Simulation summary

When C4H14CdCl4N2 (space group P21/c) is calculated with r²SCAN+rVV10, the bulk modulus B is 25 GPa. When Fr2WF7 (space group C2/c) is calculated with r²SCAN+U, the energy above the convex hull is 0.0 meV per atom and the density is 6.45 g cm⁻³. When BaFe2(PO4)2 (space group P1) is calculated with r²SCAN+U and HSE06, the maximum longitudinal piezoelectric coefficient e33* is 0.30 C m⁻², the maximum d33 over all directions is 4.0 pC/N, the maximum shear piezoelectric response d_shear is 9.5 pC/N, the magnitude of the hydrostatic piezoelectric strain constant is 0.6 pC/N, the longitudinal g_max is 42.9 mV m/N and the max. coupling kt² is 0.6 %. We ran r²SCAN+rVV10 on C11H8CdClN3S (space group P-1) and found that its second-order elastic constant C24 is 2.0 GPa, its second-order elastic constant C25 is 2.0 GPa, its second-order elastic constant C26 is 3.3 GPa, its second-order elastic constant C34 is -3.1 GPa, its second-order elastic constant C35 is -1.4 GPa and its second-order elastic constant C36 is 1.7 GPa. We ran HSE06 with r²SCAN's spin-orbit shift on HfSe2 on MgAl2Se4 and found that its calculated Eg(MgAl2Se4) is 2.10 eV and its calculated Eg(HfSe2) is 1.13 eV. We ran HSE on CH6GeI3N3 (space group P21/c) and found that its calculated Eg is 3.24 eV. We ran r²SCAN on CoPdPt3 (space group C2/m) and found that its average Bader volume of Co is 10.3 Å^3, its average Bader volume of Pd is 14.6 Å^3 and its average Bader volume of Pt is 16.0 Å^3. When Nb4RuPt3 (space group Pmmm) is calculated with r²SCAN, the enthalpy of formation is -0.60 eV per atom. We ran GGA-PBEsol on the neutral point defect V_{Fe} in Fe2Ni7 (space group P-31m) (calculated in a cell of 27 atoms) (remark: doubtful) and found that its cell spin magnetic moment is 27.06 μ_B. Experiment gives VO2 (P21/c) a thermal conductivity of 3.5 W/(m K) (polycrystal, 99% dense, 295 K, laser flash). We ran r²SCAN+U on VO2 (space group Pnma) (calculated at 300 K) and found that its a-axis phonon thermal conductivity κph is 8.3 W/(m K), its κL along b is 11 W/(m K) and its κL along c is 8.4 W/(m K). When free holes in TlErSe2 (space group R-3m) is calculated with HSE, the maximum PF/τ at room temperature is 2.5 ×10¹⁰ W/(m K² s), the maximum PF/τ at 600 K is 6.7 ×10¹⁰ W/(m K² s) and the maximum PF/τ at 900 K is 12 ×10¹⁰ W/(m K² s). When Hf4N3 (space group C2/m) is calculated with HSE, the lowest optical-branch frequency at the BZ center (negative for an imaginary mode) is 120.0 cm^-1. As measured, Mg3CdTe4 (alloy, F-43m) has a band gap of 2.8 eV (film). When As substituting for Te (next to 2 Cd and 2 Mg) in Mg3CdTe4 (space group P-4m2) (1 in 16) is calculated with DFT-LDA, the calculated maximum gap around the Fermi energy is 1.646 eV and the calculated gap between the highest occupied and lowest unoccupied levels is 0.000 eV. We ran r²SCAN on Zr3IrN (space group Cmcm) and found that its shear elastic modulus is 83 GPa and its Young's modulus E is 215 GPa. When NbPd5Al (space group P4/mmm) is calculated with r²SCAN, the bulk modulus B is 178 GPa. When Mn3Sb(PO4)6 (space group R3) is calculated with r²SCAN+U, the DOS at the Fermi level (SOC included) is 0.34 per eV per atom. We ran r²SCAN on Ba6RhAg (space group R-3) and found that its bulk modulus B is 12 GPa. When SbSeBr (space group P21/m) is calculated with r²SCAN+D4, the net magnetization is 0.00 μ_B/atom. When a Ni (110) [Fm-3m]/Li3N (10-10) [P6/mmm] Schottky contact is calculated with r²SCAN+rVV10 with HSE06 band edges (remark: this method failed a lab check: a barrier's change between two metals on one substrate), the n-SBH is 0.22 eV and the p-SBH is 1.79 eV. When Y4Mg3Mn2 (space group P2/m) is calculated with r²SCAN, the Mn-site Vzz is 3.27 ×10²¹ V/m², the η of the EFG at Mn is 0.81, the Mn quadrupolar coupling constant CQ (absolute value) is 26.1 MHz and the highest zero-field quadrupole resonance frequency of the Mn nuclei is 7.13 MHz. When Mg3MnTe4 (space group Pmn21) is calculated with r²SCAN+rVV10 shifted to the HSE06 gap, the photon energy at which the direct absorption coefficient reaches 1 μm⁻¹ is 3.37 eV, the calculated E_onset − Eg is 0.08 eV, the photon energy at which the direct absorption coefficient reaches 10 μm⁻¹ is 3.76 eV, the linear absorption coefficient (direct transitions, 589 nm) is 0.00 per μm and the theoretical maximum power conversion efficiency of a 0.5 μm thick solar cell from direct absorption is 1.9 %. When Ba2Cd2Sb2O (space group I4/mmm) is calculated with HSE, the calculated Eg is 0.00 eV. We ran r²SCAN on Heusler YAu2In and found that its DOS at the Fermi level (SOC included) is 0.39 per eV per atom. We ran DFT-LDA on Sr2AuCu (space group R3m) (remark: doubtful: it includes the strain energy of another functional's geometry) and found that its enthalpy of formation is -0.37 eV per atom. When Be5Ti (space group P6/mmm) is calculated with DFT-LDA, the mean atomic volume is 9.0 Å3/atom. When the point defect Li_{Ca} in CaIn2O4 (space group Fd-3m) is calculated with r²SCAN with HSE06 band edges (remark: further charges may be stable), the charge-state transition level (0/1−) referenced to the VBM is 1.14 eV and the charge-state transition level (0/1−) under the CBM is 2.43 eV. When SrCoNiGe2 (space group I-4m2) is calculated with r²SCAN, the average QTAIM charge of Sr is 1.38 e, the average QTAIM charge of Co is -0.11 e, the average QTAIM charge of Ni is -0.30 e and the average QTAIM charge of Ge is -0.49 e. When ScTaCoSi2 (space group C2/m) is calculated with MACE-MPA-0 (machine-learned potential), the mean atomic volume is 14.8 Å3/atom. We ran r²SCAN+SOC on Cu2GeO3 (space group Cc) (remark: The undoped crystal's own electrons and holes change the coefficient by 10 μV/K or more up to 10¹⁸ per cm³ at 300 K, up to 10²⁰ at 600 K and up to 10²¹ at 900 K, and the second set's often at heavier doping and lower temperature too. Those values, of which some even have their sign reversed, hang on the gap, and on giving electrons and holes the same relaxation time. r2SCAN usually makes a gap too narrow. HSE06 gives these bands a gap of 1.53 eV) and found that its equilibrium electron-hole pair density of the undoped crystal at room temperature is 1.9e+17 cm^-3, its equilibrium electron-hole pair density of the undoped crystal at 600 K is 1.1e+19 cm^-3 and its equilibrium electron-hole pair density of the undoped crystal at 900 K is 5.4e+19 cm^-3. When PbCdZnO4 (space group Imma) is calculated with r²SCAN, the Zn quadrupolar coupling constant CQ (absolute value) is 4.05 MHz and the highest zero-field quadrupole resonance frequency of the Zn nuclei is 1.15 MHz. When L21 MgNi2Sn is calculated with r²SCAN, the shear elastic modulus is 54.6 GPa, the Young's modulus E is 144 GPa, the Poisson's coefficient ν is 0.32, the density is 7.58 g cm⁻³, the bulk modulus B is 130 GPa and the universal anisotropy index (5G_V/GR + KV/KR − 6) is 2.0. We ran GGA-PBEsol on AgZnVS3O (space group P1) and found that its density is 3.824 g cm⁻³, its average nearest-neighbor distance is 2.029 Å, its a is 5.337 Å, its b is 5.728 Å, its lattice parameter c is 6.077 Å and its avg. distance from O to its 2 NNs is 1.805 Å.